DFT results

According to G0W0+BSE, Na3AlF6 (I4/mmm) has a binding energy of the lowest direct exciton of 2.007 eV and a refractive index at 589 nm with excitons of 1.303. In the lab, Na3AlF6 (P21/c) shows a refractive index of 1.35 (at 5000 nm).
According to r²SCAN+U, the copper scandium oxide Cu$_{2}$Sc$_{2}$O$_{5}$ (#33) has a largest atomic moment of 0.67 μB, a magnetisation of 0.00 T and a lead of parallel spins over the best other order of -1 meV per magnetic atom.
According to r²SCAN+rVV10, tetragonal ferrous selenide (300 K) has a median free path (heat carriers) of 36 nm, a median speed (heat carriers) of 1.9 km/s and a median lifetime (heat carriers) of 16 ps.
At the DFT-r2SCAN level, Ca2Ag5F12 (P-1) shows a mean Bader charge (Ag) of 1.05 e, a mean Bader charge (Ca) of 1.69 e and a mean Bader charge (F) of -0.72 e.
At the DFT-r2SCAN level, the cerium rhenium boride Ce$_{8}$Re$_{13}$B$_{12}$ (#166) shows a colour CIELAB (L*) of 78, a colour CIELAB (a*) of 2, a colour CIELAB (b*) of 1 and a colour CIELAB (C*) of 2.
At the DFT-r2SCAN level, calcium manganate (#74) shows a mean spins with what they induce (Mn) of 2.91 μB.
According to r²SCAN and r²SCAN+rVV10, zinc telluride (#186) (remark: signs depend on the cell's orientation) has an electrons' part of the Pockels coefficient (r33) of -3.96 pm/V, an electrons' part of the Pockels coefficient (r13) of 1.85 pm/V and an electrons' part of the Pockels coefficient (r51) of 1.84 pm/V.
At the DFT-r2SCAN level, the palladium tin arsenide Pd$_{7}$SnAs$_{2}$ (#139) shows a colour CIELAB (L*) of 80, a colour CIELAB (a*) of 0.00, a colour CIELAB (b*) of 9 and a colour CIELAB (C*) of 9.
According to PET-OMAD-S (machine-learned potential), the magnesium mercury sulfide Mg$_{2}$HgS$_{3}$ (#9) has a formation energy of -1.01 eV/atom.
According to r²SCAN with HSE06 band edges, interstitial H in antiperovskite Ca3BiN (Pm-3m) (in the growth that favours it most) (remark: further charges may be stable) has a formation energy with Fermi level in mid gap of 0.64 eV.
According to DFT-r2SCAN, the Fe-Co compound FeCo (#227) has a volume of 11.3 Å³/atom. When FeCo (Pm-3m) is measured, the volume is 11.66 Å³/atom (diffraction).
According to DFT-r2SCAN, Ca8AgN4 (I4/m) (remark: metallic, and in good metals electrons carry most of the heat) has a bulk over shear modulus of 2.16, a longitudinal sound speed of 5.28 km/s, a transverse sound speed of 2.83 km/s, a mean sound speed of 3.16 km/s, a Debye temperature of 338 K and a minimum lattice thermal conductivity of 0.79 W/(m K).
According to DFT-r2SCAN, MgRh2 (P63/mmc) has a calculated band gap of 0.00 eV.
At the r²SCAN+U level, Ag3Mn4ZrO12 (Im-3) shows a colour CIELAB (L*) of 62, a colour CIELAB (a*) of -3, a colour CIELAB (b*) of 1 and a colour CIELAB (C*) of 3.
At the DFT-HSE06 level, the lithium gold fluoride LiAu$_{4}$F$_{5}$ (#79) shows a calculated band gap of 0.30 eV.
According to r²SCAN+U, the nickel titanium oxide Ni$_{15}$Ti$_{4}$O$_{24}$ (#164) has a rms displacement at 298 K (Ni, c) of 0.063 Å, a rms displacement at 298 K (Ni, perpendicular to c) of 0.062 Å, a rms displacement at 298 K (Ti, c) of 0.060 Å, a rms displacement at 298 K (Ti, perpendicular to c) of 0.059 Å, a rms displacement at 298 K (O, c) of 0.072 Å and a rms displacement at 298 K (O, perpendicular to c) of 0.071 Å.
According to vdW-DF2, Pt9CuZn2 (P4/mmm) (remark: doubtful: it includes the strain energy of another functional's geometry) has a formation energy of -0.07 eV/atom.
At the r²SCAN+rVV10 level, Sr6RhPd (Amm2) shows a states at the Fermi level of 0.57 per eV per atom.
At the DFT-r2SCAN level, La2ZrIr4Ge3 (P-4m2) shows an electrons per atom (filled shells, Ir 5d) of 8.0, a band centre from the Fermi level (filled shells, Ir 5d) of -3.01 eV, an electrons per atom (filled shells, Ge 4s) of 1.4, a band centre from the Fermi level (filled shells, Ge 4s) of -9.52 eV, an electrons per atom (filled shells, Ge 4p) of 2.8 and a band centre from the Fermi level (filled shells, Ge 4p) of -3.87 eV.
According to DFT-r2SCAN, Ni15GaSb4 (P4/mmm) has an electrons per atom (filled shells, Sb 5s) of 1.6, a band centre from the Fermi level (filled shells, Sb 5s) of -11.13 eV, an electrons per atom (filled shells, Sb 5p) of 3.5 and a band centre from the Fermi level (filled shells, Sb 5p) of -5.56 eV.
At the r²SCAN+rVV10 level, SrYAgTe$_{2}$S (#63) shows a mean on site force constant (Ag) of 60 N/m, a mean on site force constant (Sr) of 51 N/m, a mean on site force constant (Y) of 94 N/m, a mean on site force constant (Te) of 88 N/m and a mean on site force constant (S) of 90 N/m.
At the DFT-r2SCAN level, YCo4Sn4Ge2 (I-42m) shows a field gradient Vzz (Sn) of -23.3 ×10²¹ V/m², a field gradient's asymmetry (Sn) of 0.36, a field gradient Vzz (Ge) of 16.2 ×10²¹ V/m², a field gradient's asymmetry (Ge) of 0.21, a quadrupole coupling size (Ge) of 76.7 MHz and a highest NQR line (Ge) of 12.7 MHz.
At the r²SCAN+rVV10 level, MgTeMoO$_{6}$ (#18) (+2% biaxial strain parallel to (001)) shows a longest distance from Mo to its first shell of neighbours of 1.873 Å and a strain normal to the (001) plane of -1.077 %.
According to DFT-r2SCAN, the B27-titanium monoboride(1 0 0) surface (terminated by Ti over B) has a surface energy of 3.80 J/m2.
According to DFT-r2SCAN, Mg$_{2}$Zn$_{2}$S$_{3}$Se (#6) (uniaxially strained by +0.8% along [010]) has a static dielectric constant of 7.6.
According to DFT-r2SCAN, ordered Ga$_{0.5}$Al$_{0.5}$P (#12) (at 0.5 GPa) has a longest distance from Ga to its first shell of neighbours of 2.508 Å and a change in volume of -0.611 %.
According to DD-RSH-CAM with spin-orbit coupling, Ag2SiO3 (P212121) has a calculated band gap of 3.13 eV.
At the DFT-r2SCAN level, the Ba-Ag-In compound Ba$_{5}$Ag$_{4}$In (#123) shows an interband ε2 (0.5 eV) of 44, an interband ε2 (0.75 eV) of 19, an interband ε2 (1 eV) of 11, an interband ε2 (1.25 eV) of 11, an interband ε2 (1.5 eV) of 8.7 and an interband ε2 (2 eV) of 6.1.
According to DFT-r2SCAN, the beta-silver vanadium trioxide(0 1 0) surface (#8) (terminated by AgVO$_{3}$ over AgVO$_{3}$, from the bulk band edges) has a surface electron affinity of 4.95 eV.
According to r²SCAN+rVV10 and r²SCAN, CaAl2Si2-type BaMg2As2 (P-3m1) has a mean electronic permittivity of 7.84.
At the DFT-r2SCAN level, Rh3PbBiS2 (R-3m) (remark: the magnetic order is undecided) shows a magnetic moment of 0.08 μB/atom.
According to PET-OMat-S+D3(BJ) (machine-learned potential), CuF3 (C2/m) has a volume of 12.6 Å³/atom.